First-principles data

With r²SCAN with HSE06 band edges, we obtain for Mg(Zn) in monoclinic ordered Mg₀.₁₂₅Zn₀.₈₇₅O [Cm, #8] (site 2a at 0.58 0 0.67, in the growth that favours it most) a formation energy in the 0 charge state with the Fermi level at the valence band maximum of 0.11 eV.

Calculations on Liᵢ in tausonite (SrTiO₃) with a hydrogen-like model (on r²SCAN's band mass) (remark: a hydrogen-like estimate) yield a donor transition level below the conduction band minimum of 0.00 eV and a depth of the deepest CTL from the closest band edge of 0.00 eV.

Calculations on F on S's site in 1T-HfS2 [P-3m1] with HSE06 (remark: further charges may be stable) yield a (+/0) charge transition level above the VBM of 1.86 eV and a (+/0) charge transition level below the CBM of 0.02 eV.

With r2SCAN, we obtain for tetragonal NbSiSb [P4/nmm, #129] a ρ(300 K) of 19.2 μΩ-cm.

Calculations on Ba2CdF6 [I4/mmm] with PBEsol yield an average electron effective mass of 0.54 m_e.

Calculations on V(Mg) in monoclinic magnesium zinc oxide (Mg₅ZnO₆) [C2/m, #12] (site 4g at 0 0.33 0) with r²SCAN with HSE06 band edges (remark: further charges may be stable) yield a full width at half maximum of the emission band at 300 K for electron capture at charge -1 of 0.64 eV.

Calculations on a (010)-oriented surface of monoclinic iridium platinum germanide (IrPtGe₂) [P2₁/m, #11] (5.5 Å film) with r2SCAN (remark: doubtful) yield a D(E) averaged from about 0.2 eV below to about 0.2 eV above EF of 0.468 states/eV per atom.

Calculations on rhombohedral intermetallic BaLa₂Ru [R3̄m, #166] with r2SCAN yield an asymmetry parameter η of the Ru EFG tensor of 0.00.

With Stillinger-Weber (force field), we obtain for HgZn4SSe4 [R3m] (+1% biaxial strain in the (10-10) plane, other dimensions held) a lowest Γ-point phonon frequency excluding acoustic modes (imaginary reported as negative) of 37.44 cm⁻¹.

Calculations on tetragonal intermetallic Zr₄CoGa [P4/mcc, #124] with r2SCAN yield a lattice parameter a of 6.544 Å and a unit-cell parameter c of 5.455 Å.

Calculations on hexagonal lutetium oxide (Lu₃O) [P6₃/mcm, #193] (on the lattice of Sc3O) with SevenNet-0 (machine-learned potential) yield a stiffness matrix element C44 of 14.27 GPa, a Poisson's ratio νH in the Hill approximation of 0.414, a polycrystalline longitudinal elastic wave velocity vl of 4.076 km/s, a polycrystalline shear wave velocity of 1.560 km/s and a Debye temperature derived from elastic moduli of 202.3 K.

With r²SCAN+rVV10, we obtain for orthorhombic C₃H₇CdCl₂NO₂ [Pna2₁, #33] a conduction-band density-of-states effective mass of 0.86 m_e, an effective density of states at the conduction band edge at 300 K of 2e+19 per cm³, an energy distance from the lowest conduction band to the next of 0.18 eV, a hole mass of 1.9 m_e, a m*_DOS,h of 4.6 m_e and a valence band effective density of states Nv at 300 K of 2.5e+20 per cm³.

With r²SCAN+SOC, we obtain for free holes in hexagonal erbium silver germanide (ErAgGe) [P6̄2m, #189] (remark: The undoped crystal's own electrons and holes change the coefficient by 10 μV/K or more up to 10²⁰ per cm³ at 300 K, up to 10²¹ at 600 K and up to 10²¹ at 900 K, and the second set's often at heavier doping and lower temperature too. Those values, of which some even have their sign reversed, hang on the overlap, and on giving electrons and holes the same relaxation time. r2SCAN can close a real gap. In the DFT code and without spin-orbit coupling, HSE06 gives these bands no gap) a S (600 K, doping 1e+18 cm⁻³) of -15 uV/K, a S (600 K, doping 1e+19 cm⁻³) of -15 uV/K, a S (600 K, doping 1e+20 cm⁻³) of -8 uV/K and a S (600 K, doping 1e+21 cm⁻³) of 47 uV/K.

Calculations on D022 NbAl3 [I4/mmm] (+2% biaxial strain in the (110) plane) with v2-sregTM yield a D(E) averaged from about 0.2 eV below to about 0.2 eV above EF of 0.167 states/eV per atom and an average band velocity magnitude at EF of 2.819 10⁵ m/s.

With HSE12+SOC, we obtain for WNi2Al [P4/mmm] a D(E) averaged from about 0.2 eV below to about 0.2 eV above EF of 0.589 states/eV per atom and an average band velocity magnitude at EF of 5.097 10⁵ m/s.

With r2SCAN, we obtain for tetragonal strontium lanthanum tin oxide (Sr₂La₄Sn₃O₂) [I4/mmm, #139] a real dielectric function ε1(633 nm) of 6.6 and an Im(ε) at 633 nm of 10.

With r2SCAN, we obtain for Ag3Cu3P2S8 [P1] a heat capacity per unit mass at constant volume and 298 K of 0.428 J g⁻¹ K⁻¹.

Calculations on triclinic AgAuHF₆ [P1, #1] with r2SCAN yield an energy above the convex hull of 35 meV atom⁻¹, a crystal binding energy relative to isolated atoms of 2.86 eV/atom, a density ρ of 5.56 g/cm³ and a heat of formation with spin-orbit effects included of -1.326 eV/atom.

With r²SCAN+rVV10, we obtain for PbSi2O6 [P-31m] a formation energy from the elements of -2.35 eV/atom.

Calculations on monoclinic KSrBP₂O₈ [Cc, #9] with r2SCAN yield a n(K 3p) per atom summed over filled states of 6.0, a DOS-weighted average of E − E_VBM over occupied K 3p states of -10.75 eV, a n(B 2p) per atom summed over filled states of 1.1, a DOS-weighted average of E − E_VBM over occupied B 2p states of -6.75 eV, a n(P 3p) per atom summed over filled states of 1.1 and a DOS-weighted average of E − E_VBM over occupied P 3p states of -4.89 eV.

With r²SCAN+U shifted to the HSE06 gap, we obtain for Gd7Ti8O26 [P1] a calculated offset of the absorption onset above the band gap of 0.04 eV, a direct absorption onset at α = 10 μm⁻¹ of 4.57 eV, an α_dir(589 nm) of 0.53 per μm and an ideal PCE at 0.5 μm absorber thickness (direct transitions only) of 15.1 %.

With r²SCAN+rVV10, we obtain for monoclinic C₂H₂N₄O₂ [P2₁/c, #14] a volume per atom of 10.0 Å^3/atom. Experimentally, it has a volume of 10.54 Å³/atom (102 K, diffraction).

With r2SCAN, we obtain for HfTi3C2Se2 [P3m1] a formation energy from the elements of -1.23 eV/atom.

Calculations on tetragonal rubidium indium hydride (Rb₂InH₅) [I4mm, #107] with WC (remark: without LO-TO splitting) yield a maximum zone-center phonon frequency (no LO-TO splitting) of 1560 cm⁻¹.